Calculated properties

r2SCAN gives triclinic Ru2Ca3O9 (#2) a bulk modulus of 64 GPa.
r2SCAN predicts that orthorhombic Zn3PtSr2 (#69) has a bulk modulus of 48 GPa.
r2SCAN predicts that monoclinic Rb2Si3Te5 (#12) has a bulk modulus of 20 GPa.
r2SCAN gives LiTiO(PO4) (Pnma) a bulk modulus of 111 GPa.
r2SCAN predicts that hexagonal SrTe (#194) has a bulk modulus of 35 GPa. Measurements on SrTe (Fm-3m) find a bulk modulus of 40 GPa (powder, high-pressure X-ray diffraction).
PBEsol predicts that AgRhS2 (R-3m) has a bulk modulus of 104 GPa.
r2SCAN predicts that orthorhombic MgTeO3 (#62) has a bulk modulus of 58 GPa.
r2SCAN predicts that Cd2Nb2O7 (Fd-3m) has a bulk modulus of 165 GPa.
r2SCAN predicts that orthorhombic TlClO4 (#62) has a bulk modulus of 21 GPa. Experiment gives TlClO4 (Pnma) a bulk modulus of 18 GPa.
r2SCAN predicts that La4Pd12Cu (Im-3m) has a bulk modulus of 121 GPa.
r2SCAN predicts that tetragonal GaRh2CaGe (#129) has a bulk modulus of 125 GPa.
r2SCAN predicts that orthorhombic AlNiMgLa (#38) has a bulk modulus of 66 GPa.